Simulation summary

compound  symmetry  case  functional  remark  result  expt.
CuRh2Te4  Fd-3m  -  PBEsol  -  mean atomic volume 23 Å³ per atom  -
Ba3Zn3(TeO6)(PO4)2  P321  at 300 K  r²SCAN  -  median free path of the heat carriers 33 nm; thermal-conductivity-weighted median phonon group velocity 2.4 km/s; median τ of heat-carrying phonons 9.7 ps  -
Sr2MgAu4Al3(0 0 1) surface  P-4m2  Sr-terminated, with Au beneath  r²SCAN  -  workfunction 2.1 eV  -
Ti5Pt2C3  R-3m  -  r²SCAN  metallic, and in good metals electrons carry most of the heat  B/G ratio 2.49; vl 6.14 km/s; transverse sound velocity 3.14 km/s; average acoustic velocity 3.52 km/s; θD 451 K; κph,min 1.3 W m⁻¹ K⁻¹  -
sulvanite copper niobium sulfide  P-43m  -  r²SCAN  -  formation energy per atom -0.7 eV atom⁻¹  -
FePd12Cu6  R-3  -  r²SCAN  -  shortest Pd–Cu bond length 2.65 Å; shortest Pd–Pd distance 2.66 Å; shortest Fe–Pd bond length 2.71 Å  -
K4AsH  C2/c  -  r²SCAN  -  r2SCAN gap without SOC 0.89 eV  -
MgTiN2  Pnma  -  r²SCAN  -  incompressibility 174 GPa  -
a-In0.8Hf0.2O1.6/GaN gate stack  -  -  r2SCAN with hybrid band edges  a learned potential made the glass  ΔEv (barrier for holes from the semiconductor into the insulator) 1.247 eV  -
β-yttrium(III) fluoride  -  -  HSEsol  -  formation energy per atom -4.4 eV atom⁻¹  formation enthalpy -1718 kJ/mol (orthorhombic)
iron dibromide  Ibam  -  HSE06  -  largest magnitude of the magnetisation integrated over one Fe-centred atomic sphere 3.55 μ_B  FeBr2 (P-3m1): ordered moment 4.2 μB (for Fe, 4.2 K)
Sr2(CN2)Cl2  C2/m  -  r²SCAN  -  mean atomic volume 21 Å³ per atom  volume 20.98 Å³/atom (diffraction)